Table 4. First ionization potential of some elements
Element	IE (eV)
gallium	6.00
germanium	7.90